crystal, symmetry, system, method, mean atomic volume [Å3/atom], expt.
chalcopyrite CaGeN2, -, -, r2SCAN, 13.1, -
V5Ga5Al2, "C2/m, monoclinic", -, r2SCAN, 14.6, -
Cd2FeSbO6, R3, -, r2SCAN+U, 12.4, -
NaIn2As2, "C2/m, monoclinic", -, r2SCAN+rVV10, 25.4, -
Ag2Cd2GaAlTe3Se3, "P1, triclinic", -, r2SCAN, 29.0, -
Zn3P6N12Cl, R3m, -, r2SCAN, 12.7, -
Zr2Ru, "I4/mmm, tetragonal", -, vdW-DF3-opt1, 18.6, -
Ti2CuAl, "P4/mmm, tetragonal", -, PBEsol, 14.6, -
La7BiS5, Cmcm, -, r2SCAN+rVV10, 27.8, -
Sc3Au2Al7, "R-3m, rhombohedral", -, r2SCAN, 17.8, -
SrPd2Sn2, "P4/nmm, tetragonal", -, HSE06, 23.3, -
CdSe, "R3m, rhombohedral", under uniaxial strain of -1% in the [1-100] direction, r2SCAN, 28.8, unstrained CdSe (P63mc): volume 28.05 Å³/atom (diffraction)